Compound; Symmetry; System; Theory; Remark; Result; observed
ZnTa₂O₆; No. 147; -; HSE06; -; ΔEf -2.56 eV per atom; -
LaBiS3; P21/m; at 600 K; r²SCAN+rVV10; -; "lattice thermal conductivity κL 1.1 W m⁻¹ K⁻¹; κL (isotopically pure) 1.1 W m⁻¹ K⁻¹; phonon thermal conductivity for a grain size of 100 nm 0.95 W m⁻¹ K⁻¹; lattice thermal diffusivity 0.70 mm²/s; isochoric volumetric heat capacity 1.57 MJ/(m³ K); heat-capacity-weighted mean anharmonic linewidth relative to frequency (%) 7.8"; -
SbAs3O4F4; P1; -; rev-vdW-DF2; doubtful: it includes the strain energy of another functional's geometry; ΔEf -1.74 eV per atom; -
ThOsH₆; No. 166; P = 2 GPa; HSE06; without LO-TO splitting; highest-frequency Γ mode without LO–TO splitting 2141 cm⁻¹; -
VRhPdCu; No. 99; -; r2SCAN; -; DOS at EF 0.34 per eV per atom; -
Sr₃Y₃ScSe₈; No. 166; -; r²SCAN+rVV10; -; bulk modulus K 58 GPa; -
MgPd2Cu; P4/mmm; -; r2SCAN; -; "modulus of rigidity 45.6 GPa; modulus of elasticity 123 GPa; Poisson's ratio (μ) 0.35; mass per unit volume 8.79 g cm⁻³; bulk modulus (K) 135 GPa; universal elastic anisotropy index 4.1"; -
SrTaNO₂; No. 46; -4.5% biaxial strain in (001), no Poisson relaxation; LDA; -; calculated direct gap Eg,dir 1.038 eV; unstrained SrTaNO2 (tetragonal perovskite, I4/mcm): band gap 2.1 eV (powder, diffuse reflectance)
GeO₂; No. 60; -; r2SCAN; -; "mass per unit volume 6.29 g cm⁻³; energy above the lowest-energy combination of other phases 26 meV/atom; cohesive energy (E_coh) 4.98 eV per atom"; GeO2 (phase not stated): density 4.25 g/cm³, cohesive energy 5.01 eV per atom (heats of formation)
barium magnesium tungstate (100) [Fm3̄m] on top of Ba₃In₂O₆(001) [I4/mmm]; -; -; r²SCAN+rVV10 with HSE06 band edges; -; "valence-band edge of Ba₂MgWO₆ above that of Ba₃In₂O₆ -0.95 eV; conduction-band edge of Ba₂MgWO₆ above that of Ba₃In₂O₆ 1.22 eV"; -
titanium(0001) [P6₃/mmc]/lithium hydroxide (001) [P4/nmm] interface; -; -; r²SCAN+rVV10; -; "shortest interatomic distance across the interface 1.83 Å; interface dipole barrier 3.31 eV"; -
alpha-GeTe; No. 160; -; r²SCAN+rVV10; -; "Pugh's ductility index (B/G) 1.29; speed of longitudinal sound waves 3.50 km s⁻¹; transverse sound velocity 2.16 km s⁻¹; Debye velocity 2.39 km s⁻¹; ΘD 236 K; amorphous limit of the lattice thermal conductivity 0.48 W m⁻¹ K⁻¹"; longitudinal speed of sound 2.98 km/s (polycrystal, 300 K, resonant ultrasound), transverse speed of sound 1.959 km/s (rhombohedral, ceramic, 300 K, ultrasonic flaw detector), mean speed of sound 2.19 km/s (polycrystal, 295 K, ultrasonic pulse-echo), Debye temperature 205 K (trigonal, distorted NaCl, calorimetric, three-dimensional Debye fit, 50 K to room temperature)
bixbyite In2O3; Ia-3; interstitial O; HSE06; -; "net magnetic moment of the defect with charge +2 0 μB; net magnetic moment of the defect with charge +1 1 μB; net magnetic moment of the defect with charge 0 0 μB; net magnetic moment of the defect with charge -2 0 μB"; -
(120)-oriented ZrSn₂Se₄ surface; No. 55; -; r²SCAN+rVV10; -; surface energy σ 0.23 J/m²; -
Ta3O7F; Cmmm; electrons; r²SCAN + spin-orbit coupling; -; "Seebeck coefficient α for a doping density of 1e+18/cm³ at 600 K -628 uV/K; Seebeck coefficient α for a doping density of 1e+19/cm³ at 600 K -430 uV/K; Seebeck coefficient α for a doping density of 1e+20/cm³ at 600 K -237 uV/K; Seebeck coefficient α for a doping density of 1e+21/cm³ at 600 K -77 uV/K"; -
Ti₃NbC; No. 12; F interstitial defect; r2SCAN; -; "binding energy (BE) of one additional F atom 4.29 eV; relaxation volume Ω_rel of an interstitial fluorine atom 3.7 Å^3; change in total magnetic moment of the cell on adding one F atom 0.00 μB"; -
TlCdTeBr; No. 156; -; r²SCAN+rVV10 shifted to the HSE06 gap; -; "long-wavelength index of refraction 2.51; clamped-ion dielectric permittivity ε(∞) 6.30; refractive index n (λ = 589 nm) 2.81; Δn(λ → ∞) 0.153; birefringence (λ = 589 nm) 0.280; photon energy hν at the 1 per micron onset of direct absorption 2.44 eV"; -
Pt₄Ni₅; No. 139; -; r2SCAN; -; "density of states within about 0.2 eV of the Fermi energy 1.176 states/eV per atom; near-EF spin polarization -70.99 %; largest single-site spin moment (m_max) 0.923 μB"; -
YPdAs; No. 62; electron carriers; r²SCAN + spin-orbit coupling; The undoped crystal's own electrons and holes change the coefficient by 10 μV/K or more up to 10¹⁹ per cm³ at 300 K, up to 10²⁰ at 600 K and up to 10²⁰ at 900 K, and the second set's often at heavier doping and lower temperature too. Those values hang on the gap, and on giving electrons and holes the same relaxation time. r2SCAN can close a real gap. HSE06 gives these bands a gap of 0.02 eV; "highest power factor normalised by the relaxation time at room temperature 18 ×10¹⁰ W/(m K² s); highest power factor normalised by the relaxation time at 600 K 42 ×10¹⁰ W/(m K² s); highest power factor normalised by the relaxation time at 900 K 59 ×10¹⁰ W/(m K² s)"; -
Cd3SnZnTe5; R3m; -; PBEsol; doubtful; density of states within about 0.2 eV of the Fermi energy 0.175 states/eV per atom; -
Sc₃BSn; No. 166; Pb-for-Sn substitution, 1 in every 7 substituted; SG4; -; energy of substitution 0.53 eV; -
MgAgBr₃; No. 148; -; DD-RSH-CAM; -; calculated direct gap Eg,dir 5.405 eV; -
MnCoRhZn; F-43m; -; r2SCAN; -; "unscreened free-carrier plasma energy ħω_p 3.71 eV; energy of the lowest-lying plasmon 14.37 eV; solar energy absorption of an opaque layer 41 %; visible light transmittance of a 10 nm film 19 %; mean interband ε″ (800–2500 nm) 35"; -
Ce(HSeO₃)(SeO₃); No. 29; -; r²SCAN+rVV10; -; V/N 13.9 A^3/atom; -